{"formula": "NbMn₂Si₂", "sg": "I4/mmm", "xc": "r2SCAN", "formation energy [eV/atom]": -0.37}
{"formula": "Ca₂Bi", "sg": "I4/mmm", "xc": "r2SCAN+rVV10", "density [g/cm³]": 4.91, "energy above competing phases [meV/atom]": -6, "cohesive energy [eV/atom]": 3.26}
{"formula": "delafossite AgCoO₂", "sg": "R3̄m", "xc": "r2SCAN+rVV10", "formation energy [eV/atom]": -1.04}
{"formula": "BaIn₂Te₄", "sg": "I422", "xc": "HSE06", "net magnetic moment [μB/atom]": 0.00}
{"formula": "KAu₃(CN)₄", "sg": "R3̄m", "xc": "PBEsol", "net magnetic moment [μB/atom]": 0.00}
{"formula": "Nd2O3", "sg": "P4/mbm", "xc": "HSE06", "remark": "4f levels left out", "computed band gap [eV]": 2.19, "lab value": "Nd2O3 (P-3m1): band gap 4.4 eV"}
{"formula": "LiBeAs", "sg": "P4/nmm", "xc": "HSE06", "remark": "without LO-TO splitting", "highest zone-center phonon frequency [cm-1]": 577}
{"formula": "BeCd4Zn3Te8", "sg": "Pm", "case": "+2% biaxial strain in the (100) plane", "xc": "PET-MAD-S 1.6 (machine-learned potential)", "volume [Å³/atom]": 31.6}
{"formula": "BaWO₄", "sg": "P2₁", "xc": "PBE0", "net magnetic moment [μB/atom]": 0.00}
{"formula": "hcp Mg", "sg": "P63/mmc", "xc": "r2SCAN", "volume [Å³/atom]": 22.6, "lab value": "volume 23.79 Å³/atom (diffraction)"}
{"formula": "GaAlSe2", "sg": "R3m", "xc": "r2SCAN with spin-orbit coupling", "band gap with spin-orbit coupling in r2SCAN [eV]": 1.49}
{"formula": "fluorite-type PtGa2", "sg": "Fm-3m", "case": "on the lattice of AuGa2", "xc": "PBEsol", "electrons' mean free path at 300 K [nm]": 5.599}
{"formula": "MgZnO₂", "sg": "P4̄m2", "case": "-1.6% (100) biaxial strain", "xc": "rigid-ion Morse (force field)", "energy relative to the unstrained cell [meV/atom]": 3.729, "mean in-plane stress, positive in tension [GPa]": -3.078}
{"formula": "Pd₅TlAs", "sg": "P4/mmm", "xc": "r2SCAN", "share of sunlight that a flat surface absorbs [%]": 37, "plasmonic quality −ε1/ε2 at 633 nm": 0.27, "reflectance at 633 nm [%]": 64, "transmittance of daylight through a film 10 nm thick [%]": 21}
{"formula": "H|Ge2Si3|Cl at −1% strain with 5×10¹² holes per cm²", "xc": "LDA (rigid bands)", "Stark shift of the gap [meV]": 133, "capacitance-equivalent thickness [nm]": 1.89}
{"formula": "UOsPN", "sg": "P4/nmm", "xc": "r2SCAN", "net magnetic moment [μB/atom]": 0.44}
{"formula": "Al3P2N", "sg": "Cmc21", "xc": "HSE06@PBE", "computed band gap [eV]": 2.70}
{"formula": "GaBAs₂", "sg": "R3m", "case": "(0001) in-plane biaxial strain of -2.25%, no out-of-plane cell relaxation", "xc": "r2SCAN", "energy relative to the unstrained cell [meV/atom]": 13.72, "mean in-plane stress, positive in tension [GPa]": -5.639}
{"formula": "Sr₂VO₄(OH)", "sg": "P2₁/c", "xc": "r2SCAN", "volume [Å³/atom]": 14.0}
{"formula": "BaMgBiI", "sg": "P3̄m1", "xc": "r2SCAN+rVV10", "volume [Å³/atom]": 39.9}
{"formula": "WMoS2Se2", "sg": "Pm", "xc": "GLLB-SC", "remark": "doubtful", "mean electron effective mass [m_e]": 0.59}
{"formula": "K₂NaAlH₆", "sg": "Fm3̄m", "xc": "time-dependent LDA", "main peak of electron energy loss by TDDFT [eV]": 12.8}
{"formula": "zinc-blende InP", "sg": "F4̄3m", "case": "+2% strain applied along the [111] axis", "xc": "PBEsol on HSE06 bands+SOC", "electron mobility at 300 K (mean over directions) [cm²/(V s)]": 3875, "electron mobility at 300 K (along the stress) [cm²/(V s)]": 4030, "electron mobility at 300 K (across the stress, on average) [cm²/(V s)]": 3797, "hole mobility at 300 K (mean over directions) [cm²/(V s)]": 206.2, "hole mobility at 300 K (along the stress) [cm²/(V s)]": 89.98, "hole mobility at 300 K (across the stress, on average) [cm²/(V s)]": 264.2, "lab value": "unstrained InP (F-43m): electron mobility 5400 cm²/(V s) (300 K, handbook's upper value for pure samples); unstrained InP (cubic, F-43m): hole mobility 150 cm²/(V s) (300 K)"}
{"formula": "NaNH₂", "sg": "Amm2", "xc": "HSE06", "computed least direct gap [eV]": 4.14}
{"formula": "LaLuO₃", "sg": "P6̄m2", "xc": "PBEsol", "volume [Å³/atom]": 19.6}
{"formula": "Li₂TaNbO₆", "sg": "R3̄", "case": "strained +4.5% in shear between [112̄0] and [11̄00]", "xc": "PBE", "remark": "doubtful", "mean electron effective mass [m_e]": 0.62}
{"formula": "GeHf₂O₆", "sg": "C2", "case": "(100) in-plane biaxial strain of +3.6%, no out-of-plane cell relaxation", "xc": "PBE", "remark": "doubtful", "hole mass (harmonic mean over directions) [m_e]": 2.829, "energy relative to the unstrained cell [meV/atom]": 9.287}
{"formula": "Sr₂N", "sg": "R3̄m", "case": "lattice fixed to that of Ca₂N", "xc": "PBEsol", "resistivity times mean free path, ρλ (in the basal plane) [10⁻¹⁶ Ω m²]": 22.23, "resistivity times mean free path, ρλ (along c) [10⁻¹⁶ Ω m²]": 75.94}
{"formula": "InAlO₃", "sg": "P6₃/mmc", "xc": "PBE", "density [g/cm³]": 5.61, "energy above competing phases [meV/atom]": 34, "cohesive energy [eV/atom]": 5.26}
{"formula": "Zn₄SbBr₅", "sg": "Pmm2", "xc": "an independent-particle absorption spectrum (r2SCAN+rVV10, shifted to HSE06's gap)", "birefringence at 589 nm": 0.032, "refractive index at 589 nm": 2.25, "computed height of the onset of absorption above the band gap [eV]": 1.88}
{"formula": "TiTaSiGe", "sg": "Pmmm", "xc": "rev-vdW-DF2", "remark": "doubtful: it includes the strain energy of another functional's geometry", "formation energy [eV/atom]": -0.32}
{"formula": "NbFeBi", "sg": "F4̄3m", "case": "lattice fixed to that of NbFeSb", "xc": "PBEsol", "net magnetic moment [μB/atom]": 0.00}